* Al$_2$NbZr$_3$C$_2$ (P$\bar{3}$m1), P$\bar{3}$m1-ordered, unlike-pair fraction 17%: PBEsol+DMFT electronic heat capacity coefficient γ 5.936 mJ/(mol K²)
* gupeiite (triiron silicide) (Fe3Si): r2SCAN isochoric heat capacity (50 K) 12.8 J/(mol K), isochoric heat capacity (100 K) 44.0 J/(mol K), isochoric heat capacity (200 K) 78.0 J/(mol K), isochoric heat capacity (298 K) 88.8 J/(mol K), isochoric heat capacity (600 K) 96.8 J/(mol K), isochoric heat capacity (1000 K) 98.8 J/(mol K); vs measured: heat capacity = 98.4 J/(mol K) (298 K)
* amorphous Zr$_{62}$N$_{38}$: r2SCAN (remark: a learned potential made the glass; some cells are partly ordered) vibrational entropy at 300 K 2.99 k_B per atom, zero-point energy 51.0 meV/atom
* Sc5Cl8 (C2/m): r2SCAN+rVV10 energy above hull 4 meV/atom, cohesive energy 4.56 eV/atom, states at Fermi level 0.22 per eV per atom, unenhanced Sommerfeld coefficient 6.9 mJ/(mol K²), density 2.78 g/cm³
* Ni$_5$Al (Cmmm): PBEsol+DMFT electronic heat capacity coefficient γ 42.312 mJ/(mol K²)
* cotunnite-type magnesium hydride (MgH2): PBEsol (remark: doubtful) mean linear thermal expansion coefficient at 300 K 24.69 10⁻⁶/K, mean Grüneisen parameter at 300 K 2.003, heat capacity at constant pressure at 300 K 37.35 J/(mol K), entropy at 298.15 K 33.03 J/(mol K); vs measured: MgH2 (P42/mnm): heat capacity = 35.4 J/(mol K) (298.15 K, evaluated compilation), standard entropy = 31.1 J/(mol K) (single crystal, 298 K)
* Y4InC2S (P-6m2): r2SCAN energy above hull 65 meV/atom, cohesive energy 5.65 eV/atom, states at Fermi level 0.36 per eV per atom, unenhanced Sommerfeld coefficient 6.88 mJ/(mol K²), density 5.15 g/cm³
* Hf$_8$C$_2$O (C2/m): r2SCAN energy above hull 84 meV/atom, cohesive energy 7.15 eV/atom, states at Fermi level 0.37 per eV per atom, unenhanced Sommerfeld coefficient 9.7 mJ/(mol K²), density 12.81 g/cm³, formation energy with spin-orbit coupling -0.882 eV/atom
* corundum-type vanadium sesquioxide (V2O3), biaxial ε$_∥$ = -1.2%, (10$\bar{1}$0) plane: PBEsol+DMFT electronic heat capacity coefficient γ 75.90 mJ/(mol K²)
* Fe$_5$Ti$_3$B$_2$ (P4/mbm): r2SCAN energy above hull 169 meV/atom, cohesive energy 5.27 eV/atom, states at Fermi level 0.49 per eV per atom, unenhanced Sommerfeld coefficient 11.7 mJ/(mol K²), density 6.78 g/cm³
* Pt$_4$Sr$_2$Si$_3$ (I$\bar{4}$m2): r2SCAN energy above hull 98 meV/atom, cohesive energy 5.40 eV/atom, states at Fermi level 0.56 per eV per atom, unenhanced Sommerfeld coefficient 11.88 mJ/(mol K²), density 9.85 g/cm³, formation energy with spin-orbit coupling -0.899 eV/atom
* BiHf$_4$SbAs$_2$ (P$\bar{6}$m2): r2SCAN energy above hull 0.0 meV/atom, cohesive energy 5.33 eV/atom, states at Fermi level 0.24 per eV per atom, unenhanced Sommerfeld coefficient 4.48 mJ/(mol K²), density 11.26 g/cm³, formation energy with spin-orbit coupling -0.821 eV/atom
* InZn$_2$Ca$_6$ (P$\bar{6}$2m): r2SCAN+rVV10, harmonic, at constant volume harmonic heat capacity at 298 K by r2SCAN 217.8 J/(mol K)
* Mn$_2$AgK$_3$Br$_9$ (P$\bar{3}$m1): r2SCAN+U+rVV10 energy above hull 48 meV/atom, states at Fermi level 0.13 per eV per atom, unenhanced Sommerfeld coefficient 4.5 mJ/(mol K²), density 3.93 g/cm³
* MoPb$_2$O$_4$ (I4/mmm): PBEsol+DMFT electronic heat capacity coefficient γ 10.521 mJ/(mol K²)
* TlInS$_2$ (thallium indium disulfide) (R$\bar{3}$m): r2SCAN vibrational entropy (50 K) 34.0 J/(mol K), vibrational entropy (100 K) 72.8 J/(mol K), vibrational entropy (200 K) 128.4 J/(mol K), vibrational entropy (298 K) 165.6 J/(mol K), vibrational entropy (600 K) 233.2 J/(mol K), vibrational entropy (1000 K) 284.0 J/(mol K)